At the rev-vdW-DF2 level, NaSnN (P63mc) shows a density of 4.90 g/cm³ and an energy above competing phases of 5 meV/atom.
At the hybrid DFT (HSE06) level, CuAlS<sub>2</sub> (#156) shows a magnetic moment of 0.00 μB per atom.
According to DFT (PBEsol), AgCuIn2 (P-3m1) has a lowest optical phonon at the zone centre (negative if imaginary) of 102.4 cm⁻¹, a resistivity from phonons at 300 K (in the basal plane) of 7.450 μΩ cm, a resistivity from phonons at 300 K (along c) of 10.88 μΩ cm, an electron-phonon coupling constant λ of 0.534 and an electrons' mean free path at 300 K of 10.44 nm.
According to hybrid DFT (HSE06), Na<sub>2</sub>ZnSiSe<sub>4</sub> (#7) has a theoretical band gap of 3.20 eV.
According to PBEsol, Reuss's bound at 300 K, SrSnSiO5 (C2/c) has a Reuss bulk modulus at 300 K by PBEsol of 112 GPa.
According to DFT (r2SCAN), UFeB4 (Pbam) (remark: the magnetic order is undecided) has a largest atomic moment of 1.35 μB, a magnetisation of 0.57 T and a size of the spin polarisation at Fermi level of 60 %.
According to DFT (PBEsol), Li<sub>3</sub>Ga<sub>2</sub> (#166) has a resistivity times mean free path, ρλ (along c) of 17.90 10⁻¹⁶ Ω m².
When bulk GeO2 (rutile, P42/mnm) is measured, the band gap is 4.68 eV (10 K, optical absorption). At the HSE06@PBE level, a (110)-oriented rutile GeO<sub>2</sub> surface (15.9 Å film) shows a theoretical smallest direct gap of 2.874 eV.
At the PBEsol+DMFT at 600 K, paramagnetic level, Sr5Co2Fe2O11 (I4/mmm) (double counting: following, kelvin: 600) shows a paramagnet's gap by DMFT of 1.8 eV, a paramagnet's largest lasting local moment along one axis by DMFT of 4.6 μB and a largest instantaneous local moment along one axis by DMFT of 4.65 μB.
According to PET-OMAD-S (machine-learned potential), AgAu3 (Pm-3m) has a volume of 16.8 Å³ per atom.
According to r2SCAN+rVV10, MnRh2S4 (Fd-3m) has a largest atomic moment of 3.99 μB, a magnetisation of 0.00 T and a lead of parallel spins over the best other order of -73.9 meV per magnetic atom.
According to DFT (r2SCAN), Cu3MnFeS4 (I-42m) has a theoretical least direct gap of 0.27 eV.
At the DFT (r2SCAN) level, Pd<sub>2</sub>P<sub>2</sub>O<sub>7</sub> (#162) shows a magnetic moment of 0.00 μB per atom.
According to the RPA on formation and cohesion (on PBEsol's orbitals), Sr2Ti3O8 (C2/m) has a cohesive energy by the RPA of 5.97 eV per atom.
At the hybrid DFT (HSE06) level, ZrNiGe (#62) shows a formation energy of -0.87 eV per atom.
At the DFT (r2SCAN) level, MgIn<sub>2</sub>Se<sub>4</sub> (#166) shows a density of 4.84 g/cm³, an energy above competing phases of -16 meV/atom and a cohesive energy of 3.31 eV/atom.